Calculated properties

Within r2SCAN+rVV10, amorphous Si63Ba20B17 oxide (remark: a learned potential made the glass) is found to have a longitudinal elastic wave speed of 4.45 km s⁻¹ and a transverse speed of sound of 2.50 km s⁻¹.

bismuth copper selenium oxide (P4/nmm, tetragonal) was studied in GGA-PBE, where its sound velocity, longitudinal equals 3.65 km s⁻¹, its transverse sound velocity vt equals 1.85 km s⁻¹ and its TD equals 235 K. Measurements on it find a longitudinal speed of sound of 3.29 km/s (polycrystal, 295 K, ultrasonic pulse-echo), a transverse speed of sound of 1900 m/s, or 1.9 km/s and a Debye temperature of 243 K (from elastic constants).

Nb2O5–WO3–La2O3–SiO2 glass (25.9 mol% Nb2O5, 50.3 mol% WO3, 14 mol% La2O3, 9.8 mol% SiO2) was studied in r2SCAN+rVV10 (remark: a learned potential made the glass), where its longitudinal elastic wave speed equals 3.38 km s⁻¹ and its transverse speed of sound equals 1.88 km s⁻¹.

Within r2SCAN+rVV10, Nb28.57O71.43 glass (remark: a learned potential made the glass; the cells have voids) is found to have a longitudinal elastic wave speed of 4.18 km s⁻¹ and a transverse speed of sound of 2.41 km s⁻¹.